Computed values

With DFT (PBEsol), we obtain for monoclinic ZnCuAg3 [Cm] a cell volume per atom of 15.1 Å^3/atom.
Calculations on cubic NbAg3 [Fm-3m] with MACE-MPA-0 (machine-learned potential) yield a cell volume per atom of 18.3 Å^3/atom.
Calculations on monoclinic Y2In2Ga [C2/m] with DFT (r2SCAN) yield a cell volume per atom of 24.9 Å^3/atom.
With DFT-LDA, we obtain for NiAs-type VS [P6_3/mmc] a cell volume per atom of 12.6 Å^3/atom. Experimentally, it has a volume of 14.21 Å³/atom (diffraction).
Calculations on monoclinic Zr2TiNi3PdAs4 [Pm] with DFT (r2SCAN) yield a cell volume per atom of 16.0 Å^3/atom.
Calculations on orthorhombic Ba3FeO5 [Pnma] with r2SCAN+U yield a cell volume per atom of 17.6 Å^3/atom.
With DFT (r2SCAN), we obtain for tetragonal MgVRh [P4/nmm] a cell volume per atom of 15.4 Å^3/atom.
With DFT (r2SCAN), we obtain for orthorhombic Ni2HfTe2 [Pnma] a cell volume per atom of 21.5 Å^3/atom.